Ti3VC4 (Cmmm, no. 65); r²SCAN; electron-phonon resistivity at 300 K 25 uOhm cm
AlTiPt6 (P4/mmm, no. 123); r²SCAN; electron-phonon resistivity at 300 K 31 uOhm cm
IrO2 (P42/mnm, no. 136), +1% uniaxial strain parallel to [100]; GGA-PBEsol; electron-phonon resistivity at 300 K 8 uOhm cm; vs experiment: unstrained IrO2 (rutile, P42/mnm): resistivity 35 μΩ cm (bulk)
Sc3Ni4Si4 (Immm); r²SCAN; electron-phonon resistivity at 300 K 35 uOhm cm
ordered VGe0.5Si1.5 (Amm2, no. 38); r²SCAN; electron-phonon resistivity at 300 K 12 uOhm cm
Rh2CuGa (Fm-3m, no. 225); r²SCAN; electron-phonon resistivity at 300 K 7 uOhm cm
ScTiP2 (I41/amd), on the lattice of ScHfP2; GGA-PBEsol; electron-phonon resistivity at 300 K 50 uOhm cm
Y3AgZn2 (P-3m1, no. 164); GGA-PBEsol; electron-phonon resistivity at 300 K 62 uOhm cm
Pt3Ag2 (P-3m1, no. 164); r²SCAN; electron-phonon resistivity at 300 K 9 uOhm cm
ScSi (Pnma, no. 62); r²SCAN; electron-phonon resistivity at 300 K 19 uOhm cm; vs experiment: ScSi (Cmcm): resistivity 30 μΩ cm (293 K)
MnP-type NiGe, +1.5% uniaxial strain parallel to [010]; r²SCAN; electron-phonon resistivity at 300 K 11 uOhm cm; vs experiment: NiGe (Pnma): resistivity 13.5 μΩ cm (film, 73 nm, 295 K)
Sc2PtAuGe2 (P3m1, no. 156); r²SCAN; electron-phonon resistivity at 300 K 26 uOhm cm